Computed values

Task: estimate the r²SCAN+rVV10 result for antiperovskite Sr3PbO (ε_biax = -2% in the (110) plane).
Answer: mean atomic volume 26.3 Å³ per atom
As measured, unstrained Sr3PbO (Pm-3m) has a volume of 27.32 Å³/atom (diffraction).